DFT results

With DFT-r2SCAN, we obtain for orthorhombic YThPd2 (space group Amm2, #38) an interband contribution to ε2 at 3 eV of 10 and an interband contribution to ε2 at 5 eV of 9.9.
Calculations on tetragonal DyNiB4 (space group I4/mmm, #139) with DFT-r2SCAN yield a percent change in lattice parameter a per 1% change in volume of 0.35 and a percent c-axis strain at 1% volumetric strain of 0.31.
With DFT-r2SCAN, we obtain for monoclinic CoNi2 (space group P2_1/m, #11) a C11 of 367 GPa, a C12 of 167 GPa, a C13 of 126 GPa, a C22 of 378 GPa, a C23 of 133 GPa and a C33 of 406 GPa.
With DFT-r2SCAN, we obtain for cubic HfNiRhGa (space group F-43m, #216) a slope of ln(magnetic moment) vs. ln(volume) of 2.57 and a modulus of hydrostatic compression of 187 GPa.
Calculations on monoclinic BaIn2TiF8 (space group P2/m, #10) with r2SCAN+U yield a number of 3d electrons per titanium atom in filled states of 1.7, a band center ε_3d − E_VBM of occupied Ti states of -6.03 eV, a number of 2p electrons per fluorine atom in filled states of 5.6 and a band center ε_2p − E_VBM of occupied F states of -4.66 eV.
Calculations on tetragonal ScNi5P (space group P4/mmm, #123) with DFT-r2SCAN yield a scandium 3d density of states at the Fermi energy per eV per scandium atom of 0.074, a nickel 3d density of states at the Fermi energy per eV per nickel atom of 0.27 and a phosphorus 3p density of states at the Fermi energy per eV per phosphorus atom of 0.26.
With DFT-HSE06, we obtain for LuAlO3 (space group Pnma) a largest eigenvalue of the κl tensor at 300 K (HSE06 + BTE) of 11.00 W m-1 K-1.
With DFT-r2SCAN, we obtain for monoclinic Rb2KYF6 a mean Bader atomic volume of rubidium of 27.1 Å^3, a mean Bader atomic volume of potassium of 19.2 Å^3, a mean Bader atomic volume of yttrium of 12.3 Å^3 and a mean Bader atomic volume of fluorine of 18.5 Å^3.
With DFT-r2SCAN, we obtain for hexagonal Y5C (space group P6_3/mmc, #194) a heat of formation of -0.20 eV atom⁻¹.
With HSE06 + SOC, we obtain for Al0.75Ga0.25P0.8125Sb0.1875/Si1−xGex (x = 0.9375) grown on GaAs(110) a valence band offset of Al0.75Ga0.25P0.8125Sb0.1875 with respect to Si0.0625Ge0.9375 of -0.913 eV, a calculated energy gap of Al0.75Ga0.25P0.8125Sb0.1875 of 1.595 eV and a calculated energy gap of Si0.0625Ge0.9375 of 0.736 eV.
With HISS, we obtain for orthorhombic Cu2CdGeSe2Te2 (space group Fmm2, #42) a calculated energy gap of 0.87 eV.
With DFT-r2SCAN, we obtain for orthorhombic Sr3Rh3Ga8 (space group Immm, #71) an average Bader charge of Sr of 1.33 e, an average Bader charge of Rh of -0.85 e and an average Bader charge of Ga of -0.18 e.
With DFT-r2SCAN, we obtain for Hf3CuGa3 (space group C2/m) a ρλ figure of merit along the worst transport axis of 22.8 ×10⁻¹⁶ Ω m².
Calculations on rhombohedral zirconium diselenide (space group R-3m, #166) (in the unit cell of ZrS2) with r2SCAN+D3(BJ) (remark: without LO-TO splitting) yield a top zone-centre optical mode of 286 1/cm.
Calculations on LiSbO3 (space group Pnna) with DFT-r2SCAN yield a C11 of 288 GPa, a C12 of 41.8 GPa, a C13 of 95.1 GPa, a C22 of 150 GPa, a C23 of 76.2 GPa and a C33 of 233 GPa.
Calculations on LaFe4Al8 (space group I4/mmm) with DFT-r2SCAN yield a percent change in lattice parameter a per 1% change in volume of 0.33 and a percent c-axis strain at 1% volumetric strain of 0.33.
Calculations on santite (KB5O6(OH)4·2H2O) with DFT-HSE06 yield an ion-clamped dielectric constant of 2.11, a n of 1.45, a birefringence magnitude of 0.061, an optical reflectivity at photon energies below Eg of 0.034 and a clamped-ion polarisability of 17.2 Å³ per formula unit. As measured, it has a refractive index of 1.436 (santite, at 589 nm, single value given for orthorhombic crystal).
Calculations on a vacant S site (Va_S) in α-terbium(III) sulfide (4c position, (x, y, z) = (0.27, 0.25, 0.2)) with DFT-HSE06 (remark: further charges may be stable; 4f levels left out) yield a (2+/1+) double donor level above the valence band of 1.24 eV, a (2+/1+) double donor level below the conduction band of 0.08 eV, a (1+/0) donor level above the valence band of 1.30 eV and a (1+/0) donor level below the conduction band of 0.02 eV.
Calculations on monoclinic Ca3Si2N2 (space group P2_1/m, #11) with DFT-r2SCAN yield an interband contribution to ε2 at 0.5 eV of 4.1, an interband contribution to ε2 at 0.75 eV of 1.5, an interband contribution to ε2 at 1 eV of 1.2, an interband contribution to ε2 at 1.25 eV of 1.4, an interband contribution to ε2 at 1.5 eV of 1.8 and an interband contribution to ε2 at 2 eV of 3.8.
With DFT-PBEsol, we obtain for trigonal CaAlSnH (space group P3m1, #156) (remark: doubtful: two programs disagree under PBEsol) a directional harmonic mean hole mass ⟨1/mh*⟩⁻¹ of 0.158 m0.
With DFT-PBEsol, we obtain for tetragonal Y2PN2 (space group I4/mmm, #139) (in the unit cell of U2PN2) a calculated energy gap of 0.00 eV.
Calculations on monoclinic Zn3CdO2S2 (space group C2, #5) ((001)-plane biaxial strain: +3%) with DFT-HSE06 yield a cell volume per atom of 16.9 Å³ per atom.
With DFT-r2SCAN, we obtain for the (110) surface of Ru2MnGe (space group Fm-3m) (ending in Ru2MnGe over Ru2MnGe) a sphere-integrated magnetisation of the outermost manganese atoms of 3.82 μ_B.
Calculations on fcc iridium (space group Fm-3m, #225) ((110)-plane biaxial strain: +3%) with DFT-r2SCAN yield a cell volume per atom of 14.9 Å³ per atom. As measured, unstrained Ir (Fm-3m) has a volume of 14.15 Å³/atom (diffraction).